Computed values

Q: What does r²SCAN give for Al6Fe6Zr (space group Immm, no. 71)?
A: The slope of ln(magnetic moment) vs. ln(volume) is 1.91 and the bulk modulus of elasticity is 123 GPa.

Task: estimate the r²SCAN result for Fe4TmB (space group P6/mmm, no. 191) (remark: 4f moments left out).
Answer: slope of ln(magnetic moment) vs. ln(volume) 0.77 and bulk modulus of elasticity 156 GPa

Q: What does r²SCAN give for CaCo4P2 (space group P42/mnm)?
A: The slope of ln(magnetic moment) vs. ln(volume) is 4.17 and the bulk modulus of elasticity is 121 GPa.

Q: What does r²SCAN give for Co2Zr4AsP (space group Pm, no. 6)?
A: The slope of ln(magnetic moment) vs. ln(volume) is 5.11 and the bulk modulus of elasticity is 142 GPa.

Task: estimate the r²SCAN result for Al3Sc9O2 (space group P-3m1, no. 164).
Answer: slope of ln(magnetic moment) vs. ln(volume) 0.98 and bulk modulus of elasticity 91.5 GPa

When Fe5Si3 (P63/mcm) is measured, the bulk modulus is 172 GPa (Synchrotron XRD to 96 GPa).
Task: estimate the r²SCAN result for Fe5Si3 (space group I4/mcm, no. 140).
Answer: slope of ln(magnetic moment) vs. ln(volume) 1.02 and bulk modulus of elasticity 186 GPa

Task: estimate the r²SCAN+rVV10 result for BiGaBa3 (space group C2/m, no. 12).
Answer: slope of ln(magnetic moment) vs. ln(volume) 0.79 and bulk modulus of elasticity 19.7 GPa

Task: estimate the r²SCAN result for Sc2CoPtC (space group P4/mmm).
Answer: slope of ln(magnetic moment) vs. ln(volume) 1.34 and bulk modulus of elasticity 147 GPa

Task: estimate the r²SCAN result for AlRhRuMn (space group F-43m, no. 216).
Answer: slope of ln(magnetic moment) vs. ln(volume) 0.70 and bulk modulus of elasticity 208 GPa

Task: estimate the r²SCAN result for SnCoMg4 (space group Immm, no. 71).
Answer: slope of ln(magnetic moment) vs. ln(volume) 0.71 and bulk modulus of elasticity 49.0 GPa

Q: What does r²SCAN give for Al3NiMn2 (space group P4/mmm, no. 123)?
A: The slope of ln(magnetic moment) vs. ln(volume) is 1.46 and the bulk modulus of elasticity is 102 GPa.

Task: estimate the r²SCAN result for Ga3NiV12 (space group Pmmm, no. 47).
Answer: slope of ln(magnetic moment) vs. ln(volume) 8.47 and bulk modulus of elasticity 158 GPa

Task: estimate the r²SCAN result for GaCo6Ti (space group P4/mmm, no. 123).
Answer: slope of ln(magnetic moment) vs. ln(volume) 0.92 and bulk modulus of elasticity 184 GPa

Q: What does r²SCAN give for FePt3Al (space group C2/c)?
A: The slope of ln(magnetic moment) vs. ln(volume) is 0.35 and the bulk modulus of elasticity is 215 GPa.

Q: What does r²SCAN give for In2Ti8Sb (space group C2/m, no. 12)?
A: The slope of ln(magnetic moment) vs. ln(volume) is 2.75 and the bulk modulus of elasticity is 107 GPa.

Q: What does r²SCAN give for BiIrTi6 (space group Pm-3, no. 200)?
A: The slope of ln(magnetic moment) vs. ln(volume) is 9.12 and the bulk modulus of elasticity is 140 GPa.

Q: What does r²SCAN+U give for Fe2Sr3TeO9 (space group P-3c1, no. 165)?
A: The slope of ln(magnetic moment) vs. ln(volume) is 0.02 and the bulk modulus of elasticity is 149 GPa.

Q: What does r²SCAN give for Ga2Mo3VC2 (space group P3m1, no. 156)?
A: The slope of ln(magnetic moment) vs. ln(volume) is 3.96 and the bulk modulus of elasticity is 194 GPa.

Task: estimate the r²SCAN+U result for CuCo3P4O16 (space group Pm, no. 6).
Answer: slope of ln(magnetic moment) vs. ln(volume) -0.06 and bulk modulus of elasticity 57.4 GPa

Q: What does r²SCAN+rVV10 give for RhRb4SCl12 (space group P4/mmm, no. 123)?
A: The slope of ln(magnetic moment) vs. ln(volume) is 0.67.

Q: What does r²SCAN give for Sn3CoCu2S8 (space group R-3m, no. 166)?
A: The slope of ln(magnetic moment) vs. ln(volume) is 1.32 and the bulk modulus of elasticity is 83.6 GPa.

Task: estimate the r²SCAN+rVV10 result for Ce2SrK3S6 (space group C2/m, no. 12).
Answer: slope of ln(magnetic moment) vs. ln(volume) 0.29 and bulk modulus of elasticity 41.2 GPa

Task: estimate the r²SCAN result for Ti2Fe2IrPtAl2 (space group P-4m2).
Answer: slope of ln(magnetic moment) vs. ln(volume) 3.88 and bulk modulus of elasticity 186 GPa

Task: estimate the r²SCAN result for AuMgSr4 (space group P2_1/m, no. 11).
Answer: slope of ln(magnetic moment) vs. ln(volume) 0.26 and bulk modulus of elasticity 17.1 GPa

Task: estimate the r²SCAN result for CoMnAs (space group Pnma, no. 62).
Answer: slope of ln(magnetic moment) vs. ln(volume) 2.25 and bulk modulus of elasticity 86.1 GPa

Task: estimate the r²SCAN result for Fe4Ge (space group P-1, no. 2).
Answer: slope of ln(magnetic moment) vs. ln(volume) 0.59 and bulk modulus of elasticity 165 GPa

Task: estimate the r²SCAN result for Y3FeGa3Ge2 (space group P-62m).
Answer: slope of ln(magnetic moment) vs. ln(volume) 1.19 and bulk modulus of elasticity 85.2 GPa

Task: estimate the r²SCAN result for Ru2CoW (space group P4/mmm, no. 123).
Answer: slope of ln(magnetic moment) vs. ln(volume) 12.5 and bulk modulus of elasticity 263 GPa

Q: What does r²SCAN give for Pd2NiMg3 (space group P4/mmm, no. 123)?
A: The slope of ln(magnetic moment) vs. ln(volume) is 4.53 and the bulk modulus of elasticity is 100 GPa.

Task: estimate the r²SCAN result for Pd7Ti3 (space group C2/m, no. 12).
Answer: slope of ln(magnetic moment) vs. ln(volume) 2.50 and bulk modulus of elasticity 189 GPa

Q: What does r²SCAN give for Sn3Pt4NiSr2 (space group P-4m2, no. 115)?
A: The slope of ln(magnetic moment) vs. ln(volume) is 2.05 and the bulk modulus of elasticity is 93.9 GPa.

Task: estimate the r²SCAN result for GaZn2CoBa (space group P4/mmm, no. 123).
Answer: slope of ln(magnetic moment) vs. ln(volume) 3.48 and bulk modulus of elasticity 62.9 GPa